{"formula": "Co2 Ga5 La1(010) slab", "sg": "Immm, orthorhombic", "case": "13.7 Å film", "xc": "BEEF-vdW", "density of states within about 0.2 eV of the Fermi level [states/eV per atom]": 0.538}
{"formula": "Al1 As1", "sg": "I4/mmm, tetragonal", "xc": "r²SCAN", "volume [Å³/atom]": 18.2, "observed": "Al1 As1 (F-43m): volume 22.67 Å³/atom (diffraction)"}
{"formula": "C1 O3 Zr4", "sg": "Pm-3m, cubic", "xc": "GGA-PBEsol", "density of states within about 0.4 eV of the Fermi level [states/eV per atom]": 0.416, "shear modulus (Hill average) [GPa]": 104.4, "Young's modulus (Hill average) [GPa]": 272.8, "highest zone-centre vibration of the computed cell [cm⁻¹]": 549.5, "Poisson's ratio (Hill average)": 0.306, "longitudinal speed of sound in a polycrystal [km/s]": 7.113}
{"formula": "Li2SrSn2Te4", "sg": "R-3m", "case": "interstitial H", "xc": "the study of a defect (r²SCAN, against HSE06's band edges)", "defect's formation energy in mid-gap, under the growth that favours it [eV]": 1.46}
{"formula": "Po1 Se2", "sg": "C2/m, monoclinic", "xc": "vdW-DF", "formation energy [eV/atom]": -0.07}
{"formula": "Cs2NaCmF6", "sg": "Fm-3m, cubic", "xc": "r²SCAN", "site moments (Cm) [μB]": 6.35}
{"formula": "Al1 Ca1 Pt2 Sc1", "sg": "I-4m2, tetragonal", "xc": "r²SCAN", "mean Bader basin volume (Ca) [Å³]": 14.2, "mean Bader basin volume (Sc) [Å³]": 10.9, "mean Bader basin volume (Pt) [Å³]": 33.8, "mean Bader basin volume (Al) [Å³]": 9.4}
{"formula": "Rh1 V1", "sg": "P2/m, monoclinic", "xc": "WC", "density of states within about 0.2 eV of the Fermi level [states/eV per atom]": 0.750}
{"formula": "cubic silver molybdate (111) grown on hexagonal molybdenum diselenide (0001)", "xc": "r²SCAN+rVV10 with HSE06 band edges", "valence offset (film less substrate) [eV]": -0.120, "conduction offset (film less substrate) [eV]": 1.97}
{"formula": "Ag5 Bi1 F8", "sg": "I-4m2, tetragonal", "xc": "r²SCAN with spin–orbit coupling", "remark": "The holes are so heavy that they may hop rather than move in bands, which the calculation assumes", "undoped Seebeck coefficient with scattering by density of states (900 K) [μV/K]": -1016}
{"formula": "In1 Nb3", "sg": "P4/mmm, tetragonal", "xc": "r²SCAN", "field gradient Vzz (In) [×10²¹ V/m²]": -6.61, "field gradient's asymmetry (In)": 0.00, "quadrupole coupling size (In) [MHz]": 123, "highest NQR line (In) [MHz]": 20.6}
{"formula": "BaVN2", "sg": "Cmce", "case": "(010) surface, ending in Ba over N, from the bulk band edges", "xc": "r²SCAN", "surface ionization energy [eV]": 2.02}
{"formula": "TaV4B6", "sg": "Cmmm", "case": "(001) surface, ending in V2B4 over TaV2B2", "xc": "r²SCAN", "work function [eV]": 4.64}
{"formula": "Cu2Sb2S5", "case": "sheet", "xc": "DFT-LDA", "density of states within about 0.4 eV of the Fermi level [states/eV per atom]": 0.559}
{"formula": "K3 O6 Os1 Rb2", "sg": "C2/m, monoclinic", "xc": "r²SCAN", "sizes of spin moments (with spin-orbit coupling, Os) [μB]": 0.35}
{"formula": "BaZnS2", "sg": "Pnma", "xc": "HSE", "computed least direct gap [eV]": 3.23, "computed band gap with spin-orbit coupling [eV]": 3.20}
{"formula": "C12H14N4O3", "sg": "P-1", "xc": "r²SCAN+rVV10", "elastic constant (C45) [GPa]": 1.2, "elastic constant (C46) [GPa]": 1.1, "elastic constant (C56) [GPa]": 0.3}
{"formula": "Ca1 Ce1 Cu1 Se3", "sg": "Cmcm, orthorhombic", "xc": "HSE", "computed least direct gap [eV]": 2.22}
{"formula": "Ir3 La3 Zn2", "sg": "Cmcm, orthorhombic", "xc": "r²SCAN", "electrons per atom (filled shells, La 5d)": 2.3, "band centre from the Fermi level (filled shells, La 5d) [eV]": -2.61, "electrons per atom (filled shells, La 4f)": 0.2, "band centre from the Fermi level (filled shells, La 4f) [eV]": -1.95, "electrons per atom (filled shells, Ir 5d)": 8.2, "band centre from the Fermi level (filled shells, Ir 5d) [eV]": -2.33}
{"formula": "monoclinic Pb3(PO4)2", "sg": "C2/c, monoclinic", "xc": "r²SCAN+rVV10", "hole mass (along b) [m_e]": 1.5, "hole mass (at 4° from [101]) [m_e]": 2.4, "hole mass (at 19° from [10−1]) [m_e]": 4.3}
{"formula": "Ga2 Mn2 Si1", "sg": "P-3m1, trigonal", "xc": "r²SCAN", "resistivity times mean free path along worst axis [×10⁻¹⁶ Ω m²]": 21.1, "spin polarisation of current [%]": 28}
{"formula": "Al1 Cu1 Ga2 La1", "sg": "I-4m2, tetragonal", "xc": "PET-OMat-S (machine-learned potential)", "volume [Å³/atom]": 19.4}
{"formula": "I6 Sn1 Tl1 V1", "sg": "P312, trigonal", "xc": "r²SCAN+U+rVV10", "hole mass (in the ab plane) [m_e]": 3.7, "hole mass (along c) [m_e]": 19}
{"formula": "Bi1 C4 Gd4 Sb1", "sg": "P4/mmm, tetragonal", "xc": "r²SCAN", "volume [Å³/atom]": 20.8}